Calculated properties

Formula & Symmetry & Case & Theory & Result & measured \\
\hline
YCo2Ge2 (100) & I4/mmm & t_film = 3.9 Å & PBEsol+DMFT & electronic specific-heat coefficient γ 16.395 mJ/(mol K²) & - \\
HfPtSi & Pnma & - & DFT-PBEsol & lowest zone-center optical phonon frequency (negative if imaginary) 76.93 cm-1; average linear thermal expansion coefficient at room temperature 7.612 ppm/K; Grüneisen parameter at room temperature 2.002; Cp at room temperature 68.94 J/(mol K); S_298.15 94.17 J/(mol K) & - \\
Zn3BeTe4 & P-43m & - & r2SCAN+rVV10 & vibrational entropy at 50 K 44.8 J/(mol K); vibrational entropy at 100 K 116.8 J/(mol K); vibrational entropy at 200 K 224.0 J/(mol K); vibrational entropy at 298 K 296.0 J/(mol K); vibrational entropy at 600 K 430.4 J/(mol K); vibrational entropy at 1000 K 531.2 J/(mol K) & - \\
CoCu2Al8 & C2/m & - & DFT (r2SCAN) & hull distance 108 meV/atom; cohesive energy (E_coh) 3.90 eV per atom; total DOS at the Fermi energy 0.24 per eV per atom; γ_bare 6.2 mJ/(mol K²); density ρ 4.11 g/cm^3 & - \\
ordered Hf1.5Ti0.5Ni & Fd-3m & - & r2SCAN, quasi-harmonic to first order, at constant pressure, with the electrons' part, if any & Cp(300 K) from r2SCAN 75.6 J/(mol K) & - \\
ordered TaW0.5Mo0.5N2 & Pmm2 & - & PBEsol+DMFT & electronic specific-heat coefficient γ 4.252 mJ/(mol K²) & - \\
AuRhSe4 & P2/m & - & DFT (r2SCAN) & hull distance 0.0 meV/atom; cohesive energy (E_coh) 3.51 eV per atom; total DOS at the Fermi energy 0.017 per eV per atom; γ_bare 0.24 mJ/(mol K²); density ρ 7.72 g/cm^3; formation energy with SOC -0.352 eV per atom & - \\
Ba2YNbO6 & I4/m & - & DFT (r2SCAN) & heat capacity at 50 K and constant volume 52 J/(mol K); heat capacity at 100 K and constant volume 112 J/(mol K); heat capacity at 200 K and constant volume 178 J/(mol K); heat capacity at 298 K and constant volume 208 J/(mol K); heat capacity at 600 K and constant volume 237 J/(mol K); heat capacity at 1000 K and constant volume 245 J/(mol K) & Ba2YNbO6 (Fm-3m): heat capacity = 204.9 J/(mol K) (polycrystal, 300 K, DSC against a sapphire reference) \\
ZnAl5 & Cmmm & - & DFT (r2SCAN) & hull distance 27 meV/atom; cohesive energy (E_coh) 3.21 eV per atom; total DOS at the Fermi energy 0.30 per eV per atom; γ_bare 4.26 mJ/(mol K²); density ρ 3.52 g/cm^3 & - \\
PbTc2O6 & R-3m & - & DFT (r2SCAN) & hull distance 10 meV/atom; cohesive energy (E_coh) 5.16 eV per atom; total DOS at the Fermi energy 0.19 per eV per atom; γ_bare 4.14 mJ/(mol K²); density ρ 7.24 g/cm^3; formation energy with SOC -1.532 eV per atom & - \\
Ca2ZrWO6 & P21/c & - & r2SCAN+U & vibrational entropy at 50 K 10 J/(mol K); vibrational entropy at 100 K 47 J/(mol K); vibrational entropy at 200 K 132 J/(mol K); vibrational entropy at 298 K 205 J/(mol K); vibrational entropy at 600 K 358 J/(mol K); vibrational entropy at 1000 K 481 J/(mol K) & - \\
Ruddlesden-Popper Sr2TiO4 & - & - & a learned potential, harmonic, on a structure that the potential relaxed and DFT didn't & MLIP ratio of the top to the bottom of the first phonon gap (1 if gapless) 1; zero-point energy from a machine-learned potential 57.1 meV/atom; vibrational entropy at 298 K from a machine-learning potential 156.1 J/(mol K) & standard entropy = 38 cal/(mol K) (298.16 K, low-temperature calorimetry) \\